Crystal	Symmetry	System	Theory	Remark	Result	experimental value
Na1 Pd1 Tl1	Pmmm, orthorhombic	no spin	r2SCAN	-	crystallographic density D_x 7.56 g/cm^3; electronic density of states at the Fermi level N(E_F) 0.40 per eV per atom	-
As1 Bi1 Th1	P4/nmm, tetragonal	-	r2SCAN	-	crystallographic density D_x 10.11 g/cm^3; energy relative to competing phases 51 meV atom⁻¹; atomisation energy per atom 4.71 eV atom⁻¹; electronic density of states at the Fermi level N(E_F) 0.24 per eV per atom	-
Ga1 N3 Sc1 Y1	P3m1, trigonal	-2.25% biaxial strain in the (0001) plane	PET-MAD-S 1.6 (machine-learned potential)	-	average volume per atom 11.3 A^3/atom	-
S2 Sn1 Ti1	R-3m, rhombohedral	-	r2SCAN	-	average volume per atom 21.2 A^3/atom	-
Bi1 Gd1 Li1	Pnma, orthorhombic	-	the free ion's multiplets	-	effective magnetic moment of the free f ion at 300 K 7.9 μ_B	-
MgAl2Se4	I-4	-	r2SCAN+rVV10	-	magnetic moment 0.00 Bohr magnetons per atom	-
NiPS3	C2/m	-1% biaxial strain in the (001) plane	r2SCAN+rVV10	-	magnetic moment 0.00 Bohr magnetons per atom	-
ordered Mg0.5Cd0.5Pd	P4/mmm, tetragonal	-	r2SCAN	-	shear modulus of elasticity 45 GPa; Young modulus 120 GPa	-
ordered Sn0.0625Ge0.0625Si0.875	P-42m, tetragonal	-	HSE06@PBE	-	calculated E_gap 0.87 eV	-
Nb2ReB2	P4/mbm	-	r2SCAN	-	energy relative to competing phases -47 meV atom⁻¹; atomisation energy per atom 7.29 eV atom⁻¹	-
Ba1 Ca2 O5 Ti1	Immm, orthorhombic	-	r2SCAN	-	enthalpy of formation -3.29 eV atom⁻¹	-
In3B2P2As3	R3m	-	r2SCAN	-	average volume per atom 21.3 A^3/atom	-
cubic TiC	-	+1.6% biaxial strain in the (110) plane, other dimensions held	PBEsol	-	ρ(300 K) 14.1 micro-ohm cm	unstrained TiC (cubic, Fm-3m): resistivity 52.5 μΩ cm
CaF2	Fm-3m	-1% biaxial strain in the (001) plane	PBEsol	-	calculated lowest direct bandgap 7.517 eV	unstrained CaF2 (Fm-3m): smallest direct gap 12.1 eV (far-UV reflectance)
alpha-ZrNBr	-	-	r2SCAN+rVV10	-	magnetic moment 0.00 Bohr magnetons per atom	-
F6 Hf1 Zn1	R-3, rhombohedral	-	r2SCAN, of the electrons alone, at long wavelengths	-	refractive index n 1.482; birefringence Δn 0.008	-
MgZn4Cl10	R-3m	-	r2SCAN+rVV10	-	average volume per atom 21.2 A^3/atom	-
Bi1 Cd1 K1	P4/nmm, tetragonal	-	PET-OMAD-S (machine-learned potential)	-	second-order elastic constant C44 9.47 GPa; Poisson's ratio from the Hill-averaged bulk and shear moduli 0.263; polycrystalline longitudinal sound velocity 2.426 km s⁻¹; shear sound speed (polycrystalline) 1.376 km s⁻¹; elastic-constant Debye temperature T_D 142.2 K	-
F6 Na1 P1	R-3, rhombohedral	-	HSE06	-	calculated E_gap 10.13 eV	-
Ge1 S3 Sc1	R-3, rhombohedral	-	rev-vdW-DF2	-	calculated E_g (direct) 1.29 eV	-
Mn5Fe2S8	C2	-	r2SCAN+rVV10	-	E(lowest non-FM order) − E(FM) -368 meV per magnetic atom	-
TiVF6	P21/c	-	r2SCAN+U	-	largest atom-resolved magnetic moment 2.11 μ_B; μ_0M_s 0.31 T; E(lowest non-FM order) − E(FM) 5 meV per magnetic atom	-
Al1 B5 N6	P31m, trigonal	-	WC	doubtful: it includes the strain energy of another functional's geometry	enthalpy of formation -1.46 eV atom⁻¹	-
Cd2 O1 Ti2	P-3m1, trigonal	face: (0 0 1)	r2SCAN, with faces that a learned potential relaxed and DFT didn't	-	formation energy of a 5 nm nanoparticle from MLIP-relaxed slabs (no DFT relaxation) -0.946 eV atom⁻¹	-
O1 Zn1	-	+2.4% biaxial strain in the (0001) plane	PBEsol	-	average volume per atom 12.0 A^3/atom	unstrained O1 Zn1 (P63mc): volume 11.90 Å³/atom (293 K, diffraction)
Cl1 Nb1 O2	P21/m, monoclinic	-	optB86b-vdW	-	crystallographic density D_x 3.61 g/cm^3; energy relative to competing phases 17 meV atom⁻¹	-
CaNi5Si3	Cmcm	-	r2SCAN	-	average volume per atom 13.6 A^3/atom	-
Ba1 Hf2 N5 V1	Immm, orthorhombic	-	r2SCAN	-	crystallographic density D_x 9.12 g/cm^3; energy relative to competing phases 162 meV atom⁻¹; atomisation energy per atom 6.21 eV atom⁻¹; electronic density of states at the Fermi level N(E_F) 0.09 per eV per atom	-
Be1 Ca1 N3 P1	Pna21, orthorhombic	-	r2SCAN	-	crystallographic density D_x 3.40 g/cm^3; atomisation energy per atom 5.15 eV atom⁻¹	-
Ru1 Tc1 Zr2	Fm-3m, cubic	-	r2SCAN	-	crystallographic density D_x 9.10 g/cm^3; atomisation energy per atom 6.58 eV atom⁻¹; electronic density of states at the Fermi level N(E_F) 0.41 per eV per atom	-
Cr1 N3 V2	P-62m, hexagonal	-	PBE	-	calculated E_gap 0.00 eV	-
Ac1 Br1 Se1	P21/c, monoclinic	-	HSE06	-	calculated E_g (direct) 3.88 eV	-